r2SCAN+D3(BJ) predicts that Ti3S2O4 [C2/m] (remark: doubtful) has a m_e* of 1.93 m₀.

r2SCAN meta-GGA gives IrBiSe(010) [No. 14] (9.5 Å thick layer) a mean nearest-neighbor separation of 2.529 Å, a slab thickness between the outermost nuclei of 8.199 Å and a shortest interatomic distance d_min of 2.377 Å.

r2SCAN0 predicts that Sc3In3AlN7 [R3m] has a theoretical E_g (direct) of 3.872 eV.

r2SCAN meta-GGA predicts that Mg2Rh2In3 [No. 12] has an electric field gradient V_zz at Mg of -1.63 ×10²¹ V/m², a Mg-site field-gradient asymmetry parameter of 0.20, a magnitude of the Mg quadrupole coupling constant of 7.85 MHz, a max. NQR freq. (Mg) of 2.34 MHz, an electric field gradient V_zz at Rh of -6.63 ×10²¹ V/m² and a Rh-site field-gradient asymmetry parameter of 0.06.

r2SCAN meta-GGA gives Na2TbHoS4 [No. 10] a volume per atom of 22.6 Å³ per atom.

rev-vdW-DF2 gives Ag5TlSe [P4/nmm] a volume per atom of 20.6 Å³ per atom.

r2SCAN meta-GGA gives Nb5VMo6 [No. 71] an unscreened intraband plasma energy of 7.64 eV, a lowest unscreened intraband plasma energy over electric-field directions of 7.21 eV, a lowest plasmon frequency of 11.10 eV, a quasi-static Q_LSPR (−ε_1/ε_2) at 633 nm of 0.10, a solar absorptance of an opaque sample of 32 % and a light transmittance τ_v of a 10 nm layer of 18 %.

r2SCAN and r2SCAN+rVV10 gives dithallium tritelluride (Tl2Te3) [No. 15] an electronic part of the relative permittivity (ε_el) of 17.7, an ionic dielectric constant of 47.8, a refractive index (RI) of 4.21, a birefringence δ of 0.677, a reflectance R (hν < E_g) of 0.380 and an electronic polarisability of 33.8 Å³ per formula unit.

GGA-PBEsol predicts that Al substituting for Sn (next to 4 S and 2 Se) in Hf2Sn2S7Se [Pm] (1 in 4) (remark: doubtful: it includes the strain energy of another functional's geometry) has a substitution energy E_sub of -1.05 eV.

GGA-PBEsol predicts that elemental silicon (Si) [No. 206] (under biaxial strain of -0.5% in the (111) plane) has a strain energy of 0.532 meV per atom and an average in-plane normal stress (+ tensile, − compressive) of -0.967 GPa.

r2SCAN meta-GGA gives ZrRhPdAg [No. 47] a minimum optical phonon frequency ω_min at the Γ point (imaginary modes negative) of 122.1 cm-1.

r2SCAN meta-GGA predicts that Ca3CuGa3Si2 [P-62m] has an ε′(633 nm) of 8.2 and an ε″(633 nm) of 37.

r2SCAN shifted to the HSE06 gap gives RuGa3 [No. 136] a n_∞ of 4.03, an electronic part of the relative permittivity (ε_el) of 16.2, a n(589 nm) of 4.67, an optical birefringence (λ → ∞) of 0.119, an optical anisotropy Δn (589 nm) of 0.528 and a direct absorption edge (α = 1 μm⁻¹) of 1.29 eV.

HSE06 hybrid DFT gives In2CoSn [No. 216] a N(E) within ~0.2 eV of E_F of 0.681 states/eV per atom and a mean carrier speed at the Fermi energy of 6.456 10⁵ m/s.

r2SCAN meta-GGA gives BaZnSnF6 [No. 143] a magnitude of the Zn quadrupole coupling constant of 14.6 MHz, a max. NQR freq. (Zn) of 4.38 MHz, an electric field gradient V_zz at Sn of -15.8 ×10²¹ V/m² and a Sn-site field-gradient asymmetry parameter of 0.00.

WC gives ScAuSn [P63/mmc] a N(E) within ~0.2 eV of E_F of 0.400 states/eV per atom.

GGA-PBEsol predicts that Hf2Mo3 [No. 166] has a theoretical band gap E_g of 0.00 eV.

PBEsol with spin–orbit coupling predicts that L12 hafnium trialuminide has a superconducting energy gap of 0.024 meV, a London penetration depth λ_L of 32 nm, a coherence length in the superconducting state of 5600 nm, a phonon-enhanced Sommerfeld coefficient of 5.3 mJ/(K² mol of formula units), a spin-summed density of states at the Fermi energy of 0.42 per eV per atom and a ħω_p of 7.1 eV.

r2SCAN meta-GGA predicts that K2O2 [Cmce] has a r.m.s. amplitude of vibration of potassium parallel to the a axis at 298 K of 0.125 Å, a b-axis RMS displacement of K at 298 K of 0.123 Å, a K c-axis RMS displacement at 298 K of 0.129 Å, a r.m.s. amplitude of vibration of oxygen parallel to the a axis at 298 K of 0.130 Å, a b-axis RMS displacement of O at 298 K of 0.114 Å and an O c-axis RMS displacement at 298 K of 0.119 Å.

r2SCAN+rVV10 predicts that the tetragonal MgSb2O6(001)/tetragonal ZnP2(001) interface has an interface separation energy of 1.65 J/m2, a smallest cross-interface atomic separation of 1.55 Å and an interface dipole Δ of 1.12 eV.

r2SCAN meta-GGA gives YAP (yttrium monoaluminate) a wavenumber of the most intense Raman band of 343 cm-1, a percentage contribution of the strongest mode to the total integrated Raman intensity of 24, a scattering efficiency per unit path length and solid angle of the strongest Raman peak of 34 ×10⁻⁹ per cm per sr, a summed Raman efficiency ΣS_i (all peaks) of 140 ×10⁻⁹ per cm per sr and an average ion-clamped dielectric constant of 3.84. When it is measured, the electronic permittivity is 3.7 (orthorhombic distorted perovskite (Pbnm), single crystal, along c, 300 K, spectroscopic ellipsometry).

r2SCAN meta-GGA gives germanium incorporated on the zirconium site (GeZr) in a-ZrO (atomic ratio Zr:O = 33.3:66.7) (site-averaged, E_F at the VBM, chemical potentials referenced to elemental Ge and ω-Zr) (remark: the same calculation in HSE06 failed its lab check; a learned potential made the glass) a formation energy E^f[X^q] at q = +1 of 6.01 eV, a formation energy E^f[X^q] at q = 0 of 6.26 eV, a formation energy E^f[X^q] at q = -1 of 9.76 eV and a formation energy E^f[X^q] at q = -2 of 11.81 eV.

r2SCAN meta-GGA predicts that PbFCl-type lanthanum fluoride sulfide has a static relative permittivity of 17.0.

r2SCAN meta-GGA gives NiCoSe6 [P-1] a formation energy from the elements of -0.14 eV atom⁻¹.

r2SCAN+rVV10 predicts that TmSc2In3Se6 [No. 12] (remark: 4f levels left out) has an E_hull of 39 meV per atom and a mass density of 5.80 g/cm3.

r2SCAN meta-GGA predicts that Y3C2Bi [P63/mmc] has an ε′(633 nm) of 8.2 and an ε″(633 nm) of 8.7.

r2SCAN+U shifted to the HSE06 gap predicts that MnSb3(PO4)6 [No. 1] has a n_∞ of 1.65, an electronic part of the relative permittivity (ε_el) of 2.72, a n(589 nm) of 1.67, an optical birefringence (λ → ∞) of 0.035, an optical anisotropy Δn (589 nm) of 0.040 and a V_d of 49.

r2SCAN meta-GGA predicts that Rb2NaSc3F12 [No. 166] has an E_hull of 57 meV per atom, an atomisation energy per atom of 5.24 eV atom⁻¹ and a mass density of 2.88 g/cm3.

DD-RSH-CAM gives interstitial H in Ba2SrAs4 [Fdd2] a (+/−) level relative to the valence band maximum of 0.82 eV and a (+/−) level's depth below the conduction band minimum of 0.43 eV.

r2SCAN+U gives orthorhombic bismuth manganese trioxide a mass density of 8.55 g/cm3 and an energy above the lowest-energy combination of other phases of 32 meV per atom. As measured, BiMnO3 (perovskite) has a density of 8.43 g/cm³ (from unit-cell volume).

r2SCAN meta-GGA gives GdPd2Si [No. 62] an incompressibility of 132 GPa.

r2SCAN+rVV10 gives the rhombohedral As(0001)/orthorhombic La3TaO7(110) interface a smallest cross-interface atomic separation of 1.85 Å and an interface dipole Δ of 1.98 eV.